DFT (r2SCAN) gives Zn<sub>4</sub>SeTe<sub>2</sub>S (#8) (uniaxial [001] strain of +1.6%) a volume per atom of 24.9 A^3/atom. r²SCAN-L gives Cr<sub>6</sub>O (#162) a volume per atom of 10.8 A^3/atom. DFT (r2SCAN) predicts that thortveitite (scandium disilicate) has a volume per atom of 11.6 A^3/atom. Experimentally, it has a volume of 11.47 Å³/atom (diffraction). r²SCAN+D3(BJ)-ATM gives C<sub>6</sub>H<sub>6</sub>N<sub>4</sub>O<sub>2</sub> (#2) (P = 2 GPa) a volume per atom of 8.3 A^3/atom. As measured, C6H6N4O2 (P-1) at ambient pressure has a volume of 9.31 Å³/atom (153 K, diffraction).